Calculated properties

formula & space group & observed & functional & result \\
\hline
Ba2PtSi3 & Fmmm & - & DFT (r2SCAN) & distance to the convex hull 14 meV/atom; crystal binding energy relative to isolated atoms 4.71 eV atom⁻¹; total DOS at the Fermi energy 0.54 per eV per atom; band-structure Sommerfeld coefficient γ_band 7.68 mJ/(mol K²); crystallographic density Dx 6.00 g cm⁻³; heat of formation with spin-orbit effects included -0.745 eV atom⁻¹ \\
Co1 Rh3 Zn2 & P4/mmm, #123 & - & DFT (r2SCAN) & distance to the convex hull 8 meV/atom; crystal binding energy relative to isolated atoms 4.29 eV atom⁻¹; total DOS at the Fermi energy 0.46 per eV per atom; band-structure Sommerfeld coefficient γ_band 6.48 mJ/(mol K²); crystallographic density Dx 10.42 g cm⁻³ \\
In1 Pd1 Pt2 Zn2 Zr3 & Amm2, #38 & - & DFT (r2SCAN) & distance to the convex hull 0.0 meV/atom; crystal binding energy relative to isolated atoms 5.05 eV atom⁻¹; total DOS at the Fermi energy 0.53 per eV per atom; band-structure Sommerfeld coefficient γ_band 11.34 mJ/(mol K²); crystallographic density Dx 10.37 g cm⁻³; heat of formation with spin-orbit effects included -0.837 eV atom⁻¹ \\
UPtGa5 & P4/mmm & Sommerfeld coefficient 56.98 mJ/(mol K²) & DFT (r2SCAN) & distance to the convex hull 0.0 meV/atom; crystal binding energy relative to isolated atoms 4.16 eV atom⁻¹; total DOS at the Fermi energy 0.41 per eV per atom; band-structure Sommerfeld coefficient γ_band 6.72 mJ/(mol K²); crystallographic density Dx 10.09 g cm⁻³; heat of formation with spin-orbit effects included -0.538 eV atom⁻¹ \\
Eu2MgVO6 & C2/m & - & DFT (r2SCAN) & distance to the convex hull 39 meV/atom; crystal binding energy relative to isolated atoms 5.86 eV atom⁻¹; total DOS at the Fermi energy 0.94 per eV per atom; band-structure Sommerfeld coefficient γ_band 22.2 mJ/(mol K²); crystallographic density Dx 6.94 g cm⁻³ \\
As1 Ni5 Se2 & I4/mmm, #139 & - & r²SCAN+rVV10 & distance to the convex hull 23 meV/atom; crystal binding energy relative to isolated atoms 4.39 eV atom⁻¹; total DOS at the Fermi energy 0.71 per eV per atom; band-structure Sommerfeld coefficient γ_band 13.28 mJ/(mol K²); crystallographic density Dx 7.59 g cm⁻³ \\
As1 Ba2 P1 Si1 & Pmmn, #59 & - & r²SCAN+rVV10 & distance to the convex hull 129 meV/atom; crystal binding energy relative to isolated atoms 4.17 eV atom⁻¹; total DOS at the Fermi energy 0.22 per eV per atom; band-structure Sommerfeld coefficient γ_band 2.65 mJ/(mol K²); crystallographic density Dx 4.58 g cm⁻³ \\
Nb2MoRu & Fm-3m & - & DFT (r2SCAN) & distance to the convex hull 0.0 meV/atom; crystal binding energy relative to isolated atoms 6.48 eV atom⁻¹; total DOS at the Fermi energy 0.43 per eV per atom; band-structure Sommerfeld coefficient γ_band 4.04 mJ/(mol K²); crystallographic density Dx 9.82 g cm⁻³ \\
Ni12 Sb1 Sn3 & P4/mmm, #123 & - & DFT (r2SCAN) & distance to the convex hull 5 meV/atom; crystal binding energy relative to isolated atoms 4.39 eV atom⁻¹; total DOS at the Fermi energy 0.27 per eV per atom; band-structure Sommerfeld coefficient γ_band 10.2 mJ/(mol K²); crystallographic density Dx 9.78 g cm⁻³; heat of formation with spin-orbit effects included -0.126 eV atom⁻¹ \\
Ag3 O12 Rh4 Sr1 & Im-3, #204 & - & DFT (r2SCAN) & distance to the convex hull 19 meV/atom; crystal binding energy relative to isolated atoms 4.26 eV atom⁻¹; total DOS at the Fermi energy 0.34 per eV per atom; band-structure Sommerfeld coefficient γ_band 15.8 mJ/(mol K²); crystallographic density Dx 7.67 g cm⁻³ \\
germanium monoarsenide (GeAs) & R3m, #160 & GeAs (tetragonal high-pressure phase (distorted NaCl), quenched, I4mm): density 6.1 g/cm³ (X-ray density) & r²SCAN+rVV10 & distance to the convex hull 20 meV/atom; crystal binding energy relative to isolated atoms 3.60 eV atom⁻¹; total DOS at the Fermi energy 0.02 per eV per atom; band-structure Sommerfeld coefficient γ_band 0.10 mJ/(mol K²); crystallographic density Dx 5.08 g cm⁻³ \\
TmAsS & Pnma & - & DFT (r2SCAN) & distance to the convex hull 0.0 meV/atom; total DOS at the Fermi energy 0.009 per eV per atom; band-structure Sommerfeld coefficient γ_band 0.06 mJ/(mol K²); crystallographic density Dx 7.67 g cm⁻³ \\
Ac3OsBr3 & P21/m & - & r²SCAN+rVV10 & distance to the convex hull 7 meV/atom; crystal binding energy relative to isolated atoms 4.91 eV atom⁻¹; total DOS at the Fermi energy 0.05 per eV per atom; band-structure Sommerfeld coefficient γ_band 0.91 mJ/(mol K²); crystallographic density Dx 7.18 g cm⁻³; heat of formation with spin-orbit effects included -1.373 eV atom⁻¹ \\
YPdGe & Imm2 & - & DFT (r2SCAN) & distance to the convex hull 0.0 meV/atom; crystal binding energy relative to isolated atoms 5.08 eV atom⁻¹; total DOS at the Fermi energy 0.36 per eV per atom; band-structure Sommerfeld coefficient γ_band 2.58 mJ/(mol K²); crystallographic density Dx 7.63 g cm⁻³ \\
ditantalum silicide (Ta2Si) & Pnma, #62 & Ta2Si (I4/mcm): formation enthalpy -127 kJ/mol (298 K); Ta2Si (tetragonal, I4/mcm): density 13.54 g/cm³ (X-ray density) & DFT (r2SCAN) & distance to the convex hull 29 meV/atom; crystal binding energy relative to isolated atoms 7.44 eV atom⁻¹; total DOS at the Fermi energy 0.31 per eV per atom; band-structure Sommerfeld coefficient γ_band 2.19 mJ/(mol K²); crystallographic density Dx 13.3 g cm⁻³; heat of formation with spin-orbit effects included -0.594 eV atom⁻¹ \\
SrMg2CuAu4 & R-3m & - & DFT (r2SCAN) & distance to the convex hull 97 meV/atom; crystal binding energy relative to isolated atoms 3.36 eV atom⁻¹; total DOS at the Fermi energy 0.33 per eV per atom; band-structure Sommerfeld coefficient γ_band 6.24 mJ/(mol K²); crystallographic density Dx 10.09 g cm⁻³; heat of formation with spin-orbit effects included -0.513 eV atom⁻¹ \\
Co8 Ge1 Mn4 Si3 & R-3m, #166 & - & DFT (r2SCAN) & distance to the convex hull 1 meV/atom; crystal binding energy relative to isolated atoms 4.72 eV atom⁻¹; total DOS at the Fermi energy 0.27 per eV per atom; band-structure Sommerfeld coefficient γ_band 10.1 mJ/(mol K²); crystallographic density Dx 7.98 g cm⁻³ \\
Ta5AlSi2 & I4/mcm & - & DFT (r2SCAN) & distance to the convex hull 0.0 meV/atom; crystal binding energy relative to isolated atoms 7.18 eV atom⁻¹; total DOS at the Fermi energy 0.20 per eV per atom; band-structure Sommerfeld coefficient γ_band 3.84 mJ/(mol K²); crystallographic density Dx 12.66 g cm⁻³; heat of formation with spin-orbit effects included -0.601 eV atom⁻¹ \\
Cu1 Pd1 Pt1 Ti1 & F-43m, #216 & - & DFT (r2SCAN) & distance to the convex hull 82 meV/atom; crystal binding energy relative to isolated atoms 5.20 eV atom⁻¹; total DOS at the Fermi energy 0.58 per eV per atom; band-structure Sommerfeld coefficient γ_band 5.52 mJ/(mol K²); crystallographic density Dx 11.97 g cm⁻³; heat of formation with spin-orbit effects included -0.598 eV atom⁻¹ \\
AgAu2Sn3 & Pnma & - & DFT (r2SCAN) & distance to the convex hull 59 meV/atom; crystal binding energy relative to isolated atoms 3.29 eV atom⁻¹; total DOS at the Fermi energy 0.33 per eV per atom; band-structure Sommerfeld coefficient γ_band 4.74 mJ/(mol K²); crystallographic density Dx 10.58 g cm⁻³; heat of formation with spin-orbit effects included -0.038 eV atom⁻¹ \\
Ag3 Se4 Te2 & C2/m, #12 & - & r²SCAN+rVV10 & distance to the convex hull 61 meV/atom; crystal binding energy relative to isolated atoms 2.83 eV atom⁻¹; total DOS at the Fermi energy 0.32 per eV per atom; band-structure Sommerfeld coefficient γ_band 6.75 mJ/(mol K²); crystallographic density Dx 6.61 g cm⁻³; heat of formation with spin-orbit effects included -0.016 eV atom⁻¹ \\
Ag1 Cu7 & P4/mmm, #123 & - & DFT (r2SCAN) & distance to the convex hull 50 meV/atom; crystal binding energy relative to isolated atoms 3.72 eV atom⁻¹; total DOS at the Fermi energy 0.29 per eV per atom; band-structure Sommerfeld coefficient γ_band 5.44 mJ/(mol K²); crystallographic density Dx 9.39 g cm⁻³ \\
RhIr2Ga3 & P4/mmm & - & DFT (r2SCAN) & distance to the convex hull 5 meV/atom; crystal binding energy relative to isolated atoms 5.23 eV atom⁻¹; total DOS at the Fermi energy 0.27 per eV per atom; band-structure Sommerfeld coefficient γ_band 3.78 mJ/(mol K²); crystallographic density Dx 14.02 g cm⁻³; heat of formation with spin-orbit effects included -0.514 eV atom⁻¹ \\
Al1 Ni14 Sb1 & P4/mmm, #123 & - & DFT (r2SCAN) & distance to the convex hull 45 meV/atom; crystal binding energy relative to isolated atoms 4.55 eV atom⁻¹; total DOS at the Fermi energy 1.12 per eV per atom; band-structure Sommerfeld coefficient γ_band 42.1 mJ/(mol K²); crystallographic density Dx 9.01 g cm⁻³; heat of formation with spin-orbit effects included -0.092 eV atom⁻¹ \\